[DFT-r2SCAN] InPdPt2Zn2Zr3 [Amm2]: heat of formation = -0.84 eV/atom
[r2SCAN+U] CoCrV4O12 [P1]: average Bader volume of Co = 9.4 Å^3, average Bader volume of Cr = 7.8 Å^3, average Bader volume of V = 7.6 Å^3, average Bader volume of O = 15.5 Å^3
[r2SCAN+rVV10] Ba2NaO6Re [Fm-3m]: average volume per atom = 14.1 Å³/atom [lab value: volume 14.18 Å³/atom (diffraction)]
[GW (G₀W₀@r2SCAN)] O7TaY3 [Cmcm]: calculated bandgap energy = 5.80 eV
[DFT-r2SCAN] CuHfRhSn [F-43m]: C11 = 171 GPa, C12 = 167 GPa, C44 = 74.2 GPa
[r2SCAN+rVV10] F-43m GaSb(111)A on P63/mmc WSe2(0001): work of separation = 0.329 J/m², minimum atom–atom distance between film and substrate = 3.46 Å, interface dipole = 0.128 eV
[LAK] Ag2BaMg2Sr [Cmcm] (remark: doubtful: it includes the strain energy of another functional's geometry): energy relative to the ordered Fmm2 structure = 0.392 meV atom⁻¹
[r2SCAN + spin-orbit coupling] Cd2(BO3)(OH)·H2O [P1]: r²SCAN energy gap with spin-orbit interaction = 2.39 eV
[DFT-r2SCAN] La2O7ScTa [Imma], T/K = 300: Λ_median of heat-carrying phonons = 6.8 nm, median group velocity of heat-carrying phonons = 2.6 km/s, median heat-carrier lifetime = 2.6 ps
[DD-RSH-CAM] fluorite CaF2, O dopant on a F site: no-phonon line energy for hole trapping by the defect in charge state -1 = 7.52 eV, dFC (hole capture, initial charge state -1) = 2.03 eV, average phonon energy for hole capture in charge state -1 = 45 meV, lower bound on the Huang–Rhys factor S for hole capture in charge state -1 = 45.2, ΔEb (classical, nonradiative hole capture, q = -1) = 3.71 eV, PL band maximum ħω_max for radiative capture of a VBM hole in charge state -1 = 5.49 eV
[DFT-r2SCAN] CsO5SeV [P21] (remark: signs depend on the cell's orientation): e34 component of the piezoelectric stress tensor = 0.03 C/m2, e36 component of the piezoelectric stress tensor = 0.03 C/m2
[r2SCAN with independent particles and HSE06's gap, at long wavelengths] PtGaIrSiS2 [P21], gap: HSE06, wavelength: 230, thickness: 500: zero-frequency IPA refractive index n(0) = 3.67, static birefringence Δn (IPA) = 0.210
[DFT-r2SCAN] Cr2O6U [P-31m]: largest atomic magnetic moment = 2.29 μB, Js = 0.00 T, energy advantage of parallel spin alignment over the best alternative arrangement = -50 meV per magnetic atom
[DFT-r2SCAN] Cr3GaSe8Zn2 [R-3m], T/K = 600: frequency at which the normalised accumulated lattice thermal conductivity reaches 50% = 41 cm-1, frequency at which the normalised accumulated lattice thermal conductivity reaches 90% = 114 cm-1
[DFT-r2SCAN] Fe3MnPd12 [P4/mmm]: average Bader volume of Mn = 10.9 Å^3, average Bader volume of Fe = 10.8 Å^3, average Bader volume of Pd = 15.7 Å^3
[DD-r2SCANH] PbTe3Tl4 [I4/mcm], geometry: r2SCAN-rVV10: calculated direct gap Eg^dir = 0.55 eV [lab value: band gap 0.19 eV (tetragonal, single crystal, ellipsometry / UV-vis diffuse reflectance)]
[DFT-r2SCAN] BrLi10N3 [P-6m2] (remark: signs depend on the cell's orientation): SHG coefficient d22 = -0.76 pm/V
[r2SCAN+U] Mo2O11V2 [P-1]: heat of formation = -2.06 eV/atom
[DFT-r2SCAN] Ag3Au7Zn2 [P2/m]: unscreened Drude plasma energy = 6.49 eV, lowest unscreened intraband plasma energy over electric-field directions = 4.81 eV, plasmonic figure of merit −ε′/ε″ at 633 nm = 2.1, solar absorptance at zero transmittance = 22 %, visible light transmittance of a 10 nm film = 41 %, width of the photon-energy range with hyperbolic dispersion = 0.00 eV
[DFT-r2SCAN] C2Nb3ScSn2 [P3m1]: R(450 nm) = 46 %, R(550 nm) = 49 %, R(633 nm) = 51 %, R(650 nm) = 51 %
[DFT-PBEsol] KNaS2Zn [P3m1]: average volume per atom = 23.6 Å³/atom
[DFT-HSE06] O3SnSr [Imma], O 1s XPS peak: core-level-to-VBM binding energy difference = 526.43 eV
[DFT-r2SCAN] Ga3Ru [P42/mnm], (111) facet: surface energy = 1.39 J/m²
[HSEsol] Y2CrN [C2/m]: average DOS within approximately ±0.4 eV of the Fermi level = 0.430 states/eV per atom, near-EF spin polarization = -2.72 %, largest local magnetic moment (spin contribution) = 4.322 μB
[DFT-r2SCAN] CoKOsP2 [I-4m2]: real part of the dielectric function at 633 nm = 9.1, imaginary relative permittivity (2nk) at 633 nm = 14
[r2SCAN+rVV10] AlK2P2S7 [C2/m]: heat of formation = -0.94 eV/atom
[DFT-r2SCAN] α-AlCaF5: heat of formation = -4.04 eV/atom
[r2SCAN+rVV10] amorphous Al55Si45 oxynitride with 30% N (remark: a learned potential made the glass): isochoric specific heat capacity from harmonic phonons at 500 K = 0.989 kJ/(kg K), isochoric specific heat capacity from harmonic phonons at 600 K = 1.05 kJ/(kg K)
[DFT-PBEsol] Al2B2GaSb5 [R3m], uniaxial strain ε = -1% along [0001]: lowest zone-center optical phonon frequency (negative if imaginary) = 34.94 cm-1
[MACE-MPA-0 (machine-learned potential)] Co2GeHfSi [I4mm], 1/1 superlattice: K0 = 165 GPa
[DFT-r2SCAN] N6NpTh3 [R-3]: heat of formation = -1.75 eV/atom
[r2SCAN+U] Ba2CoInO5 [P21]: minimum Co–O interatomic distance = 1.76 Å, minimum In–O interatomic distance = 2.11 Å, minimum Ba–O interatomic distance = 2.65 Å